Calculated properties

According to DD-RSH-CAM, RbSr2BiO5 (rubidium strontium bismuth oxide) (space group Immm) has a computed electronic band gap of 4.30 eV. According to rev-vdW-DF2, Ge2Bi2S5 (space group P-3m1) ((0001) plane strained biaxially by -1.2%) has a strong optical absorption onset E_onset at 10 μm⁻¹ of 1.433 eV, a reflectance R at λ = 589 nm of 55.49 %, an index of refraction n for 589 nm light of 5.914, a k (589 nm) of 2.311, an index of refraction n for 193 nm light of 0.881 and a k (193 nm) of 1.576. According to r2SCAN, ZrNa2Se2S (space group C2/m) has a number of 4d electrons per zirconium atom in filled states of 2.5, a number of 4p electrons per selenium atom in filled states of 4.9, a DOS-weighted average of E − E_VBM over occupied Se 4p states of -1.70 eV, a number of 3p electrons per sulfur atom in filled states of 4.9 and a DOS-weighted average of E − E_VBM over occupied S 3p states of -2.24 eV. According to r2SCAN, the Sc-Fe-In compound Sc11Fe4In9 (space group Cmmm) has a computed electronic band gap of 0.00 eV. At the r²SCAN+rVV10 level, amorphous Ge27Se45Te28 (remark: a learned potential made the glass; its conductivities tend to be high) shows a glass-limit thermal conductivity at 300 K from Cahill's formula of 0.24 W/(m·K), a Cahill–Pohl κ_min(T → ∞) of 0.24 W/(m·K), a P-wave velocity VP of 2.11 km s⁻¹ and a shear sound velocity of 1.13 km s⁻¹. According to r²SCAN+rVV10, Sr2BiAlSe5 (space group Cmc21) (at 600 K) has a phonon frequency below which 50% of the heat is carried for a grain size of 100 nm of 39 cm⁻¹ and a phonon frequency below which 90% of the heat is carried for a grain size of 100 nm of 141 cm⁻¹. At the r2SCAN level, La2Ir4As3P (space group P-4m2) shows a mean interband ε″ (800–2500 nm) of 22. According to r2SCAN, the Y-Rh-Ga compound YRhGa5 (space group P4/mmm) has an Y 4d partial density of states at the Fermi level per eV per Y atom of 0.30, a Rh 4d partial density of states at the Fermi level per eV per Rh atom of 0.27, a Ga 4s partial density of states at the Fermi level per eV per Ga atom of 0.041 and a Ga 4p partial density of states at the Fermi level per eV per Ga atom of 0.19. According to r²SCAN+rVV10 with HSE06 band edges, a copper monovacancy in MgCu2SiTe4 (space group I-42m) (at the allowed chemical potentials that minimize its formation energy) has an E_f(q = 0, EF = E_VBM) of 0.59 eV and an E_f(q = -1, EF = E_VBM) of 0.66 eV. At the r²SCAN and r²SCAN+rVV10 level, AuAgBaGeS4 (space group C2) shows a low-frequency dielectric constant of 11.5. At the HSE06 level, C16H9N3O2 (space group Cc) shows a computed electronic band gap of 2.99 eV. At the PET-OMat-S (machine-learned potential) level, HgInGaS4 (mercury indium gallium sulfide) (space group I-4) ((1,1) superlattice) shows an elastic tensor component C44 of 25.34 GPa, a max. Γ phonon freq. (computed cell) of 328.7 cm⁻¹, a VRH Poisson's ratio of 0.274, a longitudinal sound speed in the polycrystalline material of 3.396 km s⁻¹, a shear sound speed (polycrystalline) of 1.896 km s⁻¹ and a θD^el of 212.9 K. At the r2SCAN level, Sc9Te2 (scandium telluride) (space group Cmc21) shows a mean atoms-in-molecules (AIM) charge on Sc of 0.45 e and a mean atoms-in-molecules (AIM) charge on Te of -1.84 e. At the r2SCAN level, Ba5Ta4O15 (barium tantalum oxide) (space group P-3m1) shows a low-frequency dielectric constant of 38.9. Experimentally, it has a static permittivity of 28 (powder, microwave resonator). According to r2SCAN, La3Pt4Al4 (space group Immm) has a real part ε1 of the complex permittivity for 633 nm light of -2.3 and an ε2 at 633 nm of 16. At the r2SCAN level, the Ca-Pt-Tl compound CaPt4Tl (space group F-43m) shows a reflectance at a wavelength of 450 nm of 59 %, a reflectance at a wavelength of 550 nm of 59 %, a reflectance at a wavelength of 633 nm of 58 % and a reflectance at a wavelength of 650 nm of 57 %. At the PBEsol level, BeCdZn2S4 (beryllium cadmium zinc sulfide) (space group I-42m) shows a computed electronic band gap of 2.30 eV. According to r2SCAN, V3WAl2C2 (vanadium tungsten aluminum carbide) (space group P3m1) has a computed electronic band gap of 0.00 eV. At the r²SCAN+rVV10 level, Sr2NdRuO6 (strontium neodymium ruthenium oxide) (space group C2/m) shows a volumetric mass density of 5.99 g/cm³ and an energy relative to the most stable decomposition products of 19 meV/atom. According to r²SCAN+rVV10 shifted to the HSE06 gap, TaTcS4 (space group Pm) has a static refractive index n(0) of 3.42, an optical dielectric constant of 11.7, an index of refraction n for 589 nm light of 4.13, an optical birefringence (λ → ∞) of 0.802, a birefringence at 589 nm of 1.886 and a direct optical absorption onset E_onset at 1 μm⁻¹ of 1.86 eV. According to r2SCAN, a (021) slab of Sr-Au-Zn compound SrAu10Zn2 (space group Fmmm) has an E_surf of 0.88 J/m². According to PBEsol, CaMgS2 (space group R-3m) has a lowest zone-center optical phonon frequency (negative if imaginary) of 175.1 cm⁻¹, a directionally averaged lattice thermal conductivity κL at 300 K of 11.09 W/(m·K), a κ_lat ⊥ c at 300 K of 10.66 W/(m·K), a κL,c(300 K) of 11.94 W/(m·K) and a directionally averaged lattice thermal conductivity at 300 K without isotope scattering of 11.55 W/(m·K). At the r²SCAN+rVV10 shifted to the HSE06 gap level, InS (indium sulfide) (space group R3m) shows an ordinary-ray index of refraction at a wavelength of 589 nm of 2.71 and a refractive index nc at 589 nm of 2.93. According to r²SCAN+D3(BJ), ordered GaTe0.5Se0.5 (space group P63mc) ((0001) plane strained biaxially by -0.8%) has an E(ε) − E(0) of 1.464 meV/atom and an average in-plane normal stress (+ tensile, − compressive) of -0.903 GPa.